Calculated properties

With r²SCAN, we obtain for KTlRe$_2$O$_8$ (space group Pmn2$_1$, #31) a volume of 17.4 Å3/atom.
Calculations on HgF$_2$ (space group Fm$\bar{3}$m, #225) with OFR2 yield a volume of 14.1 Å3/atom. Experimentally, it has a volume of 14.17 Å³/atom (diffraction).
With HSE06, we obtain for Pb$_4$La$_2$O$_7$ (space group P$\bar{1}$, #2) a volume of 21.1 Å3/atom. Experiment gives it a volume of 19.57 Å³/atom (293 K, diffraction).
With r²SCAN, we obtain for RuAl7 (space group P4/mmm) a volume of 15.0 Å3/atom.
Calculations on La$_2$Al$_2$TeSe$_5$ (space group Amm2, #38) with r2SCAN+D4 yield a volume of 24.1 Å3/atom.
Calculations on Rb2DyYS4 (space group P2/m) with r2SCAN+rVV10 yield a volume of 26.9 Å3/atom.
Calculations on Ac$_3$Au$_3$As$_4$ (space group I$\bar{4}$3d, #220) with r²SCAN yield a volume of 25.6 Å3/atom.
With GGA-PBEsol, we obtain for MoCu$_2$ (space group C2/c, #15) a volume of 12.8 Å3/atom.
Calculations on GaAlBAs$_3$ (space group P3m1, #156) (biaxially strained by -1.5% in the (0001) plane) with SOGGA11 yield a volume of 19.2 Å3/atom.
With GGA-PBEsol, we obtain for SrPbSn2O6 (space group R3) (+0.8% uniaxial strain along [0001]) a volume of 15.0 Å3/atom.
With GGA-PBEsol, we obtain for Fe$_5$Pb (space group P4/mmm, #123) (NM calculation) a volume of 12.3 Å3/atom.
With r²SCAN, we obtain for LiBiPd$_2$O$_4$ (space group P4/nmm, #129) a volume of 13.0 Å3/atom. When LiBiPd2O4 (P4/nmm) is measured, the volume is 13.00 Å³/atom (diffraction).
Calculations on ZrS$_2$ (space group P2$_1$/m, #11) with MS0 yield a volume of 20.8 Å3/atom.
Calculations on LuTiAl$_6$ (space group P4/mmm, #123) with GGA-PBEsol yield a volume of 16.6 Å3/atom.
Calculations on stannite-type copper zinc germanium sulfide (+1% uniaxial strain along [001]) with HSE06 yield a volume of 18.8 Å3/atom.
With TM, we obtain for CoPt$_2$Si$_6$ (space group P$\bar{3}$m1, #164) a volume of 14.6 Å3/atom.